Calculated properties

| Crystal | Symmetry | Case | Method | Remark | Theoretical band gap [eV] | experiment |
|---|---|---|---|---|---|---|
| InO2Rb | R-3m, No. 166 | -1.5% axial strain in the [0001] direction | HSE06 hybrid DFT | - | 3.62 | - |
| AlCu2GaO4 | P-6m2, No. 187 | 2/2 SL | rSCAN | - | 1.59 | CuAl0.5Ga0.5O2 (alloy, R-3m): band gap 2.84 eV (optical absorption) |
| 3R-CuInO2 | - | - | SCAN | - | 0.67 | - |
| NaO3Ru | Pnma, No. 62 | - | HSE06 hybrid DFT | - | 1.37 | - |
| La2O5Te2Zr2 | I4/mmm, No. 139 | - | HSE06 hybrid DFT | - | 1.82 | - |
| AgMnO2 | C2/m, No. 12 | (010) facet, d_slab = 8.6 Å | TM | not the ground state | 0.42 | bulk AgMnO2 (C2/m): band gap 1.43 eV (powder, indirect optical transition) |
| Cl6Cs2GeZn | Fm-3m, No. 225 | - | vdW-DF3-opt1 | - | 1.65 | - |
| Ba2Pt | - | (11-20) film, about 9 Å thick, with Cu for the outermost Pt | HSE06 hybrid DFT | - | 0.00 | - |